First-principles data

Q: What does r2SCAN-L give for InAu₂CuSb₂ (P-4m2)?
A: The density of states N(E) averaged over approximately EF ± 0.2 eV is 0.350 states/eV per atom.

Q: What does BEEF-vdW give for AlMnLu (Imma)?
A: The density of states N(E) averaged over approximately EF ± 0.2 eV is 0.926 states/eV per atom and the largest single-site spin moment (m_max) is 2.459 μ_B.

Task: estimate the r²SCAN result for CaCoRuGe2 (I-4m2).
Answer: density of states N(E) averaged over approximately EF ± 0.2 eV 0.548 states/eV per atom

When MnPd2In (Fm-3m) is measured, the ordered moment is 4.3 μB (powder, for Mn, neutron diffraction).
Task: estimate the rMS-RPBEl result for MnPd2In (Fm-3m).
Answer: density of states N(E) averaged over approximately EF ± 0.2 eV 0.435 states/eV per atom, average vF 8.025 10⁵ m/s, spin polarization P close to the Fermi level -17.57 % and largest single-site spin moment (m_max) 4.146 μ_B

Task: estimate the LDA result for NbB (Pnma).
Answer: density of states N(E) averaged over approximately EF ± 0.2 eV 0.215 states/eV per atom

Task: estimate the PBEsol result for Hf4BN3 (Pm-3m).
Answer: density of states N(E) averaged over approximately EF ± 0.2 eV 0.280 states/eV per atom

Q: What does PBEsol give for Co2Al3 (P-3m1) (+2% biaxial strain in the (11-20) plane)?
A: The density of states N(E) averaged over approximately EF ± 0.2 eV is 0.813 states/eV per atom, the energy relative to the unstrained structure is 9.171 meV per atom and the average in-plane stress (σxx + σyy)/2 (tensile > 0) is 5.312 GPa.

Q: What does AM05 give for Ga₆TiMg (P4/mmm)?
A: The density of states N(E) averaged over approximately EF ± 0.2 eV is 0.393 states/eV per atom.